| Compound | Space group | Case | experiment | Method | Theoretical absorber band gap in the cell [eV] |
|---|---|---|---|---|---|
| RuSi4P4 | P1 | light: lamp, lifetime: 1, gap: G0W0, bands: semilocal | band gap 1.9 eV (powder, diffuse reflectance) | G₀W₀@r2SCAN, with r2SCAN's spin-orbit correction | 1.94 |
| cadmium tin phosphide chalcopyrite | - | - | band gap 1.17 eV (chalcopyrite, 298 K, direct) | HSE06, with r2SCAN's spin-orbit correction | 1.16 |